| Compound | Space group | System | lab value | Functional | Result |
|---|---|---|---|---|---|
| tetragonal PtPdCoV | No. 119 | - | - | r²SCAN | R(450 nm) 60 %; R(550 nm) 62 %; R(633 nm) 64 %; R(650 nm) 65 % |
| Nb2WAu | Cmmm | - | - | r²SCAN | Nb-site V_zz 5.90 ×10²¹ V/m²; η_Q(Nb) 0.40; abs(C_Q) for Nb 45.6 MHz; max. NQR freq. (Nb) 7.51 MHz; η_Q(W) 0.97 |
| tetragonal V3AuMg4O12 | No. 122 | - | - | HSE06 | enthalpy of formation -2.38 eV per atom |
| monoclinic Ta3TiN6 | No. 8 | - | - | r²SCAN | enthalpy of formation -1.37 eV per atom |
| Ir2Si on Si(111), with segregated Se | - | - | - | r²SCAN | energy per unit interface area -0.08 J m⁻² |
| Bi2Te3 | P-3m1 | - | Bi2Te3 (alpha, rhombohedral tetradymite, R-3m): bulk modulus 32.5 GPa | r2SCAN+rVV10 | pressure coefficient dω/dp of the highest optical phonon 2.9 cm-1/GPa; −d ln ω_max/d ln V 0.60; lowest Grüneisen parameter among modes from 50 cm-1 upward 0.5; elastic bulk modulus 28 GPa |
| Sr(ClO3)2 | P21 | - | - | HSE06 | calculated energy gap 6.54 eV |
| hexagonal Pt2CeB(0001) slab | No. 180 | terminated by CePt2 over B | - | r²SCAN | electron work function 3.30 eV |